Simulation summary

1. Mn₂Co₂Pd₂GaAl in P4̄m2: DFT (r2SCAN) (remark: metallic, and in good metals electrons carry most of the heat) bulk-to-shear modulus ratio 2.07, longitudinal sound velocity 5.57 km/s, transverse speed of sound 3.02 km/s, average acoustic velocity 3.37 km/s, θ_Debye 424 K, minimal lattice thermal conductivity (k_min) 1.2 W/mK
2. YCoGa₂ in Cmmm: r2SCAN+rVV10 theoretical band gap E_g 0.00 eV
3. Ca4N2Te in Cmcm: DFT (r2SCAN) mean Bader effective charge Q_B of Ca 1.40 e, mean Bader effective charge Q_B of N -2.04 e, mean Bader effective charge Q_B of Te -1.52 e
4. Sr₄CoNbO₈ in Cmmm: r2SCAN+U C11 257 GPa, C12 79.3 GPa, C13 91.7 GPa, C22 253 GPa, C23 75.7 GPa, C33 259 GPa
5. Ca4Bi2O in I4/mmm, +3.6% shear strain between [001] and [100]: DFT (r2SCAN) theoretical band gap E_g 1.12 eV
6. (010)-oriented Cu₂HgSiO₄ surface in Pmn2₁: DFT (r2SCAN) surface energy σ 0.32 J m-2
7. InAs in Pa-3: PET-MAD-S 1.6+D3(BJ) (machine-learned potential) volume per atom 25.6 Å3/atom; vs experimental value: InAs (F-43m): volume 27.79 Å³/atom (diffraction)
8. Pd₂CuZn₂Al in Pmc2₁: r2SCAN, from the Fermi surface average unscreened plasma frequency 7.01 eV
9. Ti₂VO₆ in Pnnm: r2SCAN+U antiferromagnetic transition temperature 8.0 K, mean-field transition temperature T_MF 10 K, T_CW -5.9 K, magnon bandwidth 6.0 meV, highest magnon speed 2.6 km/s, lowest magnon velocity 1.8 km/s
10. Sc₄Rh₅Al in P4/mmm: DFT (r2SCAN) C11 259 GPa, C12 116 GPa, C13 104 GPa, C33 279 GPa, C44 63.9 GPa, C66 69.8 GPa
11. Pd5HgS in P4/mmm: DFT (r2SCAN) magnetic moment per atom 0.00 μ_B/atom
12. HfZrAs₂Te₂ in Imm2: DFT (r2SCAN) volume per atom 23.8 Å3/atom